InSc2 (I4/mmm, tetragonal); r²SCAN; average volume per atom 23.4 Å^3/atom
SnCoMn2 (F-43m, cubic); r²SCAN; minimum optical phonon frequency ω_min at the Γ point (imaginary modes negative) 142.7 cm^-1
Ta2AuAl (Pmmm); r²SCAN; L* value 77; redness (a*) 3; color parameter b* -1; chroma C* 3
Rh2KAs2 (I4/mmm, tetragonal); r²SCAN; number of 3p electrons per potassium atom in filled states 6.0; K 3p-band center vs. E_F (occupied states) -15.34 eV; number of 4d electrons per rhodium atom in filled states 8.2; Rh 4d-band center vs. E_F (occupied states) -3.50 eV; number of 4s electrons per arsenic atom in filled states 1.7; As 4s-band center vs. E_F (occupied states) -11.96 eV
Sb2SiO5 (C2/c, monoclinic); r²SCAN+rVV10; signed distance to the hull of all other phases (positive above) 27 meV/atom
Ag2RuLa4 (C2/m, monoclinic); r²SCAN; elastic constant C11 56.9 GPa; elastic constant C12 48.4 GPa; elastic constant C13 25.7 GPa; elastic constant C22 70.8 GPa; elastic constant C23 44.7 GPa; elastic constant C33 43.8 GPa
CrB-type NiHf; r²SCAN; ħω_p,a 4.3 eV; Drude plasma frequency along b 3.8 eV; c-axis plasma frequency 3.5 eV
Ga2ZnTeSe3 (P1, triclinic), at 600 K; r²SCAN+rVV10; size of cubic forces relative to harmonic forces in per cent for classical thermal motion 26; four-phonon percentage of the total scattering rate of heat-carrying phonons 14; tunnelling contribution as a percentage of thermal conductivity 3
PbMgSe2 (I-42d, tetragonal); HSE; calculated E_gap 1.64 eV
Ti2MnBa3O9 (P-3m1, trigonal); r²SCAN+U; mean Bader charge on barium atoms 1.57 e; mean Bader charge on manganese atoms 2.00 e; mean Bader charge on titanium atoms 2.35 e; mean Bader charge on oxygen atoms -1.27 e
PtB2S4O16 (-111) surface (P-1, triclinic), terminated by O over BO, from the bulk band edges; r²SCAN+rVV10; surface ionisation energy 7.43 eV
ZnLi2SiS4 (Pmn21, orthorhombic); r²SCAN; minimum optical phonon frequency ω_min at the Γ point (imaginary modes negative) 76.17 cm^-1; relative permittivity ε_r (electronic contribution, averaged over directions) 4.333; directionally averaged long-wavelength refractive index 2.082
Ir3Li (Imm2, orthorhombic); r²SCAN; average volume per atom 13.6 Å^3/atom; vs expt.: volume 13.57 Å³/atom (diffraction)
germanium(IV) selenide (100) surface (Fdd2, orthorhombic), terminated by half a plane of Ge over Se, from the bulk band edges; HSE; CBM depth below vacuum 4.08 eV
CuAl3As2Se2 (P-4m2), Mg on Al's site, site 2f at 0.5 0.5 0.25; HSE; (0/-1) acceptor level above the valence band 0.14 eV; (0/-1) acceptor level below the conduction band 1.89 eV
NpUCe2N6 (P21/c, monoclinic); r²SCAN; number of 2p electrons per nitrogen atom in filled states 3.7; N 2p-band center vs. E_F (occupied states) -3.34 eV
BeGeP2 (I-42d); HSE06 + spin-orbit coupling; intrinsic electrical conductivity divided by the relaxation time at 900 K 0.00046 ×10¹⁸ per Ω m s
RhWTaTi (F-43m, cubic); r²SCAN; unscreened Drude ħω_p 3.21 eV; lowest plasmon excitation energy 16.17 eV; solar absorptance α_s (opaque) 36 %; visible transmittance T_vis at a film thickness of 10 nm 8 %; average interband contribution to Im(ε) in the 800–2500 nm range 54
Al2MnCr3 (P4mm, tetragonal); r²SCAN; worst-axis ρ_0λ 57.5 ×10⁻¹⁶ Ω m²; current spin polarization 43 %
cubic cesium hexabromohafnate, started as Fm-3m; r²SCAN; average volume per atom 36.7 Å^3/atom
ZnPo (F-43m); r²SCAN with the gap of HSE06, with independent particles; extinction coefficient k of the film at 365 nm 1.51; film refractive index at 365 nm 3.06
monolayer GaS on TaC(100); r²SCAN+rVV10; unrelaxed W_sep 0.695 J m⁻²; interface distance d 2.823 Å; contact work function 3.637 eV; change in vacuum level upon adsorption of the 2D material 0.251 eV
AgLaTe2 (P21/c, monoclinic); r²SCAN+rVV10; average volume per atom 29.7 Å^3/atom
In2Zn2CaBa (P-3m1, trigonal); r²SCAN; Zn–In nearest-neighbor distance 2.78 Å; Ca–Zn nearest-neighbor distance 3.18 Å; Ba–In nearest-neighbor distance 3.71 Å